## D022 NbPd3
WC results
average volume per atom: 15.1 Å³ per atom
lab value: volume = 14.90 Å³/atom (diffraction)

## half-Heusler hafnium nickel tin, at 12 GPa
DFT (PBEsol) results
average volume per atom: 17.0 Å³ per atom
lab value: HfNiSn (F-43m) at ambient pressure: volume = 18.77 Å³/atom (diffraction)

## EuTiNb2N4 in P-3m1
DFT (r2SCAN) results
average volume per atom: 11.3 Å³ per atom

## PtRhSBr5 in P-1, triclinic
r2SCAN+rVV10 results
average volume per atom: 25.1 Å³ per atom

## Li2MgHg in F-43m, cubic
DFT (r2SCAN) results
average volume per atom: 18.2 Å³ per atom

## Ge2W5As2Te10 in P-6m2, hexagonal
r2SCAN+rVV10 results
average volume per atom: 25.4 Å³ per atom

## CsRbCl2 in P4/mmm, tetragonal
DFT (PBEsol) results
average volume per atom: 38.4 Å³ per atom

## Cs2BaHgSb2 in Pmc21, orthorhombic
r2SCAN+rVV10 results
average volume per atom: 40.5 Å³ per atom

## CaSiF6 in Fm-3m
vdW-DF-C09 results
average volume per atom: 15.3 Å³ per atom

## Mg2FeF6 in Fm-3m
DFT (r2SCAN) results
average volume per atom: 11.4 Å³ per atom

## TiVNiAl7 in I4/mmm, tetragonal
DFT (r2SCAN) results
average volume per atom: 14.4 Å³ per atom

## HfZrC2 in P4/nmm, tetragonal, 2 + 2 superlattice
DFT (PBEsol) results
average volume per atom: 12.5 Å³ per atom

## P2S8 in C2/c
r2SCAN+D4 results
average volume per atom: 25.6 Å³ per atom

## AlGa3O6 in Cm, monoclinic
DFT (PBE) results
average volume per atom: 10.7 Å³ per atom

## K2CuCoF6 in P42/mcm, tetragonal
r2SCAN+U results
average volume per atom: 13.2 Å³ per atom

## A-type lanthana
DFT (PBEsol) results
average volume per atom: 15.9 Å³ per atom
lab value: La2O3 (Ia-3): volume = 18.62 Å³/atom (diffraction)

## PrRhSn in P-62m, hexagonal
r2SCAN+rVV10 results
average volume per atom: 22.3 Å³ per atom

## BaCaSe2 in R-3m, rhombohedral
r2SCAN+rVV10 results
average volume per atom: 30.7 Å³ per atom

## Y5Sb3 in P63/mcm, hexagonal, +2% uniaxial strain along [1-100]
DFT (PBEsol) results
average volume per atom: 26.8 Å³ per atom

## LiMgPdSb in F-43m, cubic
DFT (r2SCAN) results
average volume per atom: 17.2 Å³ per atom

## SrAs2O6 in P-31m
PET-OMat-S (machine-learned potential) results
average volume per atom: 13.0 Å³ per atom

## LiAlB4 in P6/mmm, hexagonal
DFT (r2SCAN) results
average volume per atom: 8.6 Å³ per atom

## MgZn3Se4 in I-42m, tetragonal
PET-MAD-S 1.6 (machine-learned potential) results
average volume per atom: 23.6 Å³ per atom

## Nb3Co4Si4 in Immm, orthorhombic
DFT (PBE) results
average volume per atom: 13.1 Å³ per atom